Computed values

VO2 [P-1] by HSE06 => highest V on-site moment magnitude within atom-centered spheres 1.45 μB
AgPt2Pd8 [C2/m] by r2SCAN => density of states at the Fermi level with spin-orbit coupling 1.43 per eV per atom
EuNbO4 [C2/c] by r2SCAN => opposite-spin valence band edge below the VBM 0.39 eV, opposite-spin conduction band edge above the CBM 3.26 eV
PdAg3Ta2 [Pm] by r2SCAN => DOS near EF (about ±0.4 eV) 0.494 states/eV per atom, Hill shear modulus 58.39 GPa, aggregate Young's modulus Y (VRH) 157.5 GPa, ω_max(Γ) of the simulation cell 193.4 1/cm, Poisson's ratio (Hill) 0.348, polycrystalline P-wave velocity 4.372 km/s
Pb7S2Se3Te2 [P-1], neutral Te_Se (site 2 of 2), 28 atoms per supercell, pure elements as reference by HSE06 (remark: doubtful: it includes the strain energy of another functional's geometry) => E_form 0.4 eV
orthorhombic calcium zirconate (001) covered by orthorhombic strontium pyrotantalate (010) by r2SCAN+rVV10 => work per unit area to separate the interface into two free surfaces 1.14 J m⁻², shortest interatomic distance across the interface 2.35 Å, dipole potential step across the interface -0.0380 eV
SnMn4Ca33O38 [R3] by r2SCAN+U => calculated density 3.66 g/cm^3, energy relative to competing phases 34 meV per atom
OsRbHBr6 [P1] by r2SCAN+rVV10 => ΔE to next VB (same spin) 0.38 eV
famatinite Cu3SbS4, In_Cu (site 2 of 2), on 1 of 12 sublattice sites by HSE06 => DOS near EF (about ±0.4 eV) 0.222 states/eV per atom
Ge2Sn3ZnO6 [P4mm], at 2 GPa by EV93 => calculated minimum direct band gap 1.201 eV
ZnIr2Sc3 [P4/mmm] by PET-OMAD-S (machine-learned potential) => Hill shear modulus 58.25 GPa, aggregate Young's modulus Y (VRH) 151.1 GPa, c11 172.0 GPa, c12 112.6 GPa, c13 93.69 GPa, c33 172.8 GPa
Pb3Ge2Si [P3m1] by LDA => lowest optical phonon frequency at Γ (imaginary shown as negative) 31.38 1/cm
Hf2Se3 [P2_1/m] by r2SCAN => Fermi-level DOS projected onto Hf 5d orbitals (per eV per Hf atom) 0.23, Fermi-level DOS projected onto Se 4p orbitals (per eV per Se atom) 0.024
Al5Sb3Te3 [Pmm2], holes in the valence band by HSE06 with spin–orbit coupling => thermopower S with 1e+18 carriers/cm³ at 300 K 496 uV/K, thermopower S with 1e+19 carriers/cm³ at 300 K 300 uV/K, thermopower S with 1e+20 carriers/cm³ at 300 K 116 uV/K
Ru2ZrAl [P4/mmm] by r2SCAN => interband ε2 averaged over 800–2500 nm 14
Mn5O8 [C2/m], 600 K by r2SCAN+U => a-axis phonon thermal conductivity κph 5.1 W m⁻¹ K⁻¹, lattice thermal conductivity along the b axis 7.2 W m⁻¹ K⁻¹, κL along c 7.6 W m⁻¹ K⁻¹
BiRbGeS4 [P2_1/c] by HSE06+D3 => calculated E_gap 2.5 eV; vs experiment: BiRbGeS4 (monoclinic): band gap = 2.23 eV
CsInBr3 [P-1], I substituting for Br (site 1 of 3), 1 in 18 by rMGGAC => calculated largest gap near EF 3.483 eV, calculated electronic gap between occupied and empty levels 3.483 eV
TiHfB3 [Cmcm] by r2SCAN => elastic stiffness constant C11 402 GPa, elastic stiffness constant C12 148 GPa, elastic stiffness constant C13 72.0 GPa, elastic stiffness constant C22 412 GPa, elastic stiffness constant C23 88.4 GPa, elastic stiffness constant C33 568 GPa
InPd2Hf2 [P4/mbm] by r2SCAN => density of states at the Fermi level with spin-orbit coupling 0.47 per eV per atom
URuB4 [Cmmm], neutral U vacancy, U-rich by r2SCAN => E_form 4.2 eV
HgCd2S2Se [I-4m2], As_S, on 1 of 10 sublattice sites by r2SCAN0 => highest spin moment of any atom 0.204 μB
LiTaO3, Cl migration by the interstitial mechanism, rhombohedral, charge +1 by CCSD(T) embedded in RPA+ (remark: this method missed its lab check) => three-dimensional diffusion barrier 0.98 eV
amorphous 75SiO2–20.8ZrO2–4.2B2O3 (mol%) by r2SCAN with HSE06's shift (remark: a learned potential made the glass) => calculated E_Tauc 6.183 eV, refractive index at 633 nm 1.561
La2O2Te [I4/mmm] by r2SCAN => static dielectric constant 22
monoclinic Dy2O3 [C2/m] by r2SCAN => modulus of rigidity (G) 71.1 GPa, Young's modulus 186 GPa, Poisson's ratio ν 0.31, calculated density 9.06 g/cm^3, incompressibility K 158 GPa, universal anisotropy index A^U 0.86; vs experiment: Dy2O3 (Ia-3): Young's modulus = 170.5 GPa (ceramic, pore-free), Poisson's ratio = 0.313 (293 K), density = 8 g/cm³; Dy2O3 (Mn2O3 type, Ia-3): shear modulus = 64.4 GPa (polycrystal, 298 K, resonance), bulk modulus = 149.51 GPa (polycrystal, 298 K, isothermal, resonance)
Ba2CuAsP [Pmmn] by r2SCAN+rVV10 => ρλ product along the least favorable axis 160 ×10⁻¹⁶ Ω m²
Y6PSe5 [C2/m] by r2SCAN => Y 4d orbital occupancy per atom 2.2, P 3p orbital occupancy per atom 3.8, band center ε_3p − EF of occupied P states -3.75 eV, Se 4p orbital occupancy per atom 4.6, band center ε_4p − EF of occupied Se states -5.05 eV
orthorhombic Mo3Lu2O12, Lu_i by r2SCAN with HSE06 band edges => transition level ε(2+/3+) measured from the VBM 3.34 eV, transition level ε(2+/3+) measured down from the CBM 2.15 eV, transition level ε(+/2+) measured from the VBM 4.21 eV, transition level ε(+/2+) measured down from the CBM 1.27 eV, transition level ε(0/+) measured from the VBM 4.76 eV, donor ionization energy (0/+) 0.72 eV
hafnon (HfSiO4), (110) biaxial strain, ε = -2% by HSE06 (remark: without LO-TO splitting) => highest optical phonon frequency at Γ 1060 1/cm; vs experiment: unstrained HfSiO4 (I41/amd): highest zone-centre phonon = 1018 cm⁻¹ (Raman spectroscopy)
montroydite (HgO) [Pnma] by r2SCAN => E_form -0.4 eV/atom; vs experiment: formation enthalpy = -90.21 kJ/mol, or -0.4675 eV/atom (yellow, 298 K)
CaCo2Ga [R-3m] by r2SCAN => elastic stiffness constant C11 213 GPa, elastic stiffness constant C12 84.8 GPa, elastic stiffness constant C13 9.4 GPa, elastic stiffness constant C33 123 GPa, elastic stiffness constant C44 10.8 GPa, elastic stiffness constant C14 -1.3 GPa